PET-OMat-S (machine-learned potential) run on AlNbC2 [R-3m] finished: lowest zone-centre optic mode frequency (negative when imaginary) = 109.6 cm⁻¹
PBE+D3 run on zinc-blende aluminum arsenide, under uniaxial strain of -0.8% in the [001] direction finished: lowest zone-centre optic mode frequency (negative when imaginary) = 351.6 cm⁻¹
PET-OMAD-S (machine-learned potential) run on PbMgSeTe [R3m] finished: lowest zone-centre optic mode frequency (negative when imaginary) = 65.18 cm⁻¹
DFT-PBEsol run on LiZnP [F-43m], -1.5% uniaxial strain along [111] finished: lowest zone-centre optic mode frequency (negative when imaginary) = 236.4 cm⁻¹, mean κ_lat (T = 300 K) = 10.35 W m⁻¹ K⁻¹, in-plane (⊥ c) lattice thermal conductivity at 300 K = 10.07 W m⁻¹ K⁻¹, c-axis lattice thermal conductivity at 300 K = 10.92 W m⁻¹ K⁻¹, isotropic average of the lattice thermal conductivity tensor at 300 K in the absence of isotopic disorder = 10.58 W m⁻¹ K⁻¹
DFT-PBEsol run on wurtzite GaN [P63mc], +0.8% biaxial strain in the (11-20) plane finished: lowest zone-centre optic mode frequency (negative when imaginary) = 135.7 cm⁻¹, mean electronic dielectric constant ε_∞ = 5.924, direction-averaged n(0) = 2.434; vs experimental value: unstrained GaN (P63mc): refractive index = 2.33; unstrained GaN (wurtzite, P63mc): electronic permittivity = 5.35 (high-frequency)
PET-OMat-S (machine-learned potential) run on MgCu2-type ZrV2 finished: lowest zone-centre optic mode frequency (negative when imaginary) = 101.4 cm⁻¹
DFT (r2SCAN) run on TaVW2 [P4/mmm] finished: lowest zone-centre optic mode frequency (negative when imaginary) = 139.2 cm⁻¹
DFT-PBEsol run on ScGa2AlN4 [P-4m2] finished: lowest zone-centre optic mode frequency (negative when imaginary) = 127.1 cm⁻¹, mean electronic dielectric constant ε_∞ = 5.967, mean κ_lat (T = 300 K) = 59.83 W m⁻¹ K⁻¹, in-plane (⊥ c) lattice thermal conductivity at 300 K = 74.63 W m⁻¹ K⁻¹, c-axis lattice thermal conductivity at 300 K = 30.22 W m⁻¹ K⁻¹, isotropic average of the lattice thermal conductivity tensor at 300 K in the absence of isotopic disorder = 62.69 W m⁻¹ K⁻¹
DFT-PBEsol run on ZrO2 [P42/nmc], +2% biaxial strain in the (001) plane finished: lowest zone-centre optic mode frequency (negative when imaginary) = 59.73 cm⁻¹
DFT-PBEsol run on InScN2 [P3m1] finished: lowest zone-centre optic mode frequency (negative when imaginary) = 121.2 cm⁻¹, mean κ_lat (T = 300 K) = 58.33 W m⁻¹ K⁻¹, in-plane (⊥ c) lattice thermal conductivity at 300 K = 67.06 W m⁻¹ K⁻¹, c-axis lattice thermal conductivity at 300 K = 40.87 W m⁻¹ K⁻¹, isotropic average of the lattice thermal conductivity tensor at 300 K in the absence of isotopic disorder = 58.60 W m⁻¹ K⁻¹
PET-MAD-S 1.6 (machine-learned potential) run on TiCuAl2 [P4/mmm] finished: lowest zone-centre optic mode frequency (negative when imaginary) = 166.9 cm⁻¹
PBEsol+D3(BJ) run on Al3NP2 [P3m1] finished: lowest zone-centre optic mode frequency (negative when imaginary) = 82.78 cm⁻¹
DFT-PBEsol run on CdI2-type palladium ditelluride, +1.6% biaxial (0001) strain at constant perpendicular cell length finished: lowest zone-centre optic mode frequency (negative when imaginary) = 71.29 cm⁻¹, ab-plane electron-phonon resistivity at 300 K = 18.85 μΩ-cm, phonon-limited electrical resistivity ρ_c at 300 K = 23.73 μΩ-cm, electron-phonon mass enhancement parameter λ = 0.524, electron MFP at 300 K = 7.473 nm; vs experimental value: unstrained PdTe2 (P-3m1): resistivity = 23 μΩ cm (single crystal, 295 K, electrical transport), electron–phonon coupling constant = 0.572 (by McMillan's formula, McMillan equation); unstrained PdTe2 (hexagonal layered P-3m1): resistivity = 24 μΩ cm (single crystal, in the basal plane, 300 K, four-probe electrical resistivity)
SevenNet-l3i5 (machine-learned potential) run on rock-salt ScN [Fm-3m], +2.25% biaxial strain in the (001) plane finished: lowest zone-centre optic mode frequency (negative when imaginary) = 267.8 cm⁻¹
PET-OMat-S+D3(BJ) (machine-learned potential) run on Ga2AlBN4 [P-42m] finished: lowest zone-centre optic mode frequency (negative when imaginary) = 192.3 cm⁻¹
MACE-MPA-0 (machine-learned potential) run on TaPt2Al [P4/mmm] finished: lowest zone-centre optic mode frequency (negative when imaginary) = 75.63 cm⁻¹
DFT-PBEsol run on RuWMo2 [Fm-3m] finished: lowest zone-centre optic mode frequency (negative when imaginary) = -58.33 cm⁻¹
DFT-PBEsol run on anti-La2O3-type Mg3Sb2, ε_biax = +3% in the (0001) plane finished: lowest zone-centre optic mode frequency (negative when imaginary) = 68.91 cm⁻¹
PET-OMat-S+D3(BJ) (machine-learned potential) run on half-Heusler LiCdP finished: lowest zone-centre optic mode frequency (negative when imaginary) = 219.9 cm⁻¹, mean κ_lat (T = 300 K) = 6.302 W m⁻¹ K⁻¹, isotropic average of the lattice thermal conductivity tensor at 300 K in the absence of isotopic disorder = 6.542 W m⁻¹ K⁻¹
DFT-PBEsol run on SrMg2N2 [P-3m1], under uniaxial strain of +1.6% in the [11-20] direction finished: lowest zone-centre optic mode frequency (negative when imaginary) = 132.5 cm⁻¹, mean κ_lat (T = 300 K) = 8.958 W m⁻¹ K⁻¹, in-plane (⊥ c) lattice thermal conductivity at 300 K = 9.996 W m⁻¹ K⁻¹, c-axis lattice thermal conductivity at 300 K = 6.881 W m⁻¹ K⁻¹, isotropic average of the lattice thermal conductivity tensor at 300 K in the absence of isotopic disorder = 9.081 W m⁻¹ K⁻¹
DFT-PBEsol run on vacancy-ordered double perovskite Cs2PtBr6 [Fm-3m] finished: lowest zone-centre optic mode frequency (negative when imaginary) = 41.72 cm⁻¹, mean κ_lat (T = 300 K) = 0.320 W m⁻¹ K⁻¹, isotropic average of the lattice thermal conductivity tensor at 300 K in the absence of isotopic disorder = 0.320 W m⁻¹ K⁻¹
DFT (r2SCAN) run on TiMo3 [P4/mmm] finished: lowest zone-centre optic mode frequency (negative when imaginary) = 147.2 cm⁻¹, ab-plane electron-phonon resistivity at 300 K = 6.949 μΩ-cm, phonon-limited electrical resistivity ρ_c at 300 K = 8.684 μΩ-cm, electron-phonon mass enhancement parameter λ = 0.347, electron MFP at 300 K = 10.30 nm
DFT (r2SCAN) run on HfTi2CN2 [P-3m1] finished: lowest zone-centre optic mode frequency (negative when imaginary) = 126.4 cm⁻¹
PBE+D3(BJ) run on CsCl-type LuAu, +3% biaxial (001) strain at constant perpendicular cell length finished: lowest zone-centre optic mode frequency (negative when imaginary) = 76.63 cm⁻¹